First-principles data

r²SCAN+rVV10 run on Ba3B2C4N4 (C2/m) finished: static dielectric constant ε0 = 12.8
r²SCAN+rVV10 run on CsI2Br (Pnma, no. 62) finished: static dielectric constant ε0 = 7.2
r²SCAN+rVV10 run on LaPb3CsTe5 (R3m, no. 160) finished: static dielectric constant ε0 = 22.2
r²SCAN run on CaNbO4H (P2_1, no. 4) finished: static dielectric constant ε0 = 22.4
r²SCAN+rVV10 run on 4H-PbI2 (P63mc) finished: static dielectric constant ε0 = 16.2; vs expt.: PbI2 (hexagonal, P-3m1): static permittivity 21
GGA-PBEsol run on 2H-SiC (P63mc) finished: static dielectric constant ε0 = 10.6; vs expt.: SiC (α, wurtzite type, P63mc): static permittivity 10.2
r²SCAN+rVV10 run on KSi2BO6 (I4_1/a, no. 88) finished: static dielectric constant ε0 = 6.2
GGA-PBEsol run on ordered In0.5Al0.5N (I-42d, no. 122), +3.6% (001) biaxial strain, out-of-plane dimension fixed (remark: doubtful) finished: static dielectric constant ε0 = 12.3
GGA-PBEsol run on BeCd2Se3 (I-4m2, no. 119) (remark: doubtful) finished: static dielectric constant ε0 = 10.7
HSE run on InCN2F (Pmmm, no. 47) finished: static dielectric constant ε0 = 10.0
r²SCAN run on HfZrO4 (P21212) finished: static dielectric constant ε0 = 23.9; vs expt.: Hf0.5Zr0.5O2 (ferroelectric orthorhombic, Pca21): static permittivity 40 (film, 10 nm, C-V measurement)
GGA-PBEsol run on Ce3HfO8 (Pm-3m) finished: static dielectric constant ε0 = 34.9
r²SCAN run on TaRbF6 (R-3, no. 148) finished: static dielectric constant ε0 = 6.0
r²SCAN+rVV10 run on tetradymite (Bi2Te2S) (R-3m) finished: static dielectric constant ε0 = 60.0
PBE+D3(BJ) run on ordered AlTe0.5Se0.5 (R3m, no. 160) (remark: doubtful) finished: static dielectric constant ε0 = 9.5
GGA-PBEsol run on HfSiC2 (P6_3mc, no. 186), biaxially strained by +1% in the (10-10) plane (remark: doubtful) finished: static dielectric constant ε0 = 19.2
GGA-PBE run on Al5GaN6 (P31m, no. 157) finished: static dielectric constant ε0 = 9.0
GGA-PBE run on Al2B3N4P (Imm2), +3.38% shear strain between [001] and [100] (remark: doubtful) finished: static dielectric constant ε0 = 10.9
r²SCAN run on KNO2 (Cm) finished: static dielectric constant ε0 = 4.3; vs expt.: KNO2 (phase not stated): static permittivity 25 (305 K)
r²SCAN run on CsSbB2O6 (Pna2_1, no. 33) finished: static dielectric constant ε0 = 6.9
DFT-LDA run on SnO2 (Fd-3m, no. 227) finished: static dielectric constant ε0 = 6.8; vs expt.: SnO2 (P42/mnm): static permittivity 9 (ceramic)
r²SCAN run on Mg3ZnO4 (Pm-3m) finished: static dielectric constant ε0 = 12.3
GGA-PBEsol run on Cs2NaInCl6 (Fm-3m) finished: static dielectric constant ε0 = 8.6
r²SCAN+rVV10 run on Ac2AsO4(N3) (P-1) finished: static dielectric constant ε0 = 11.7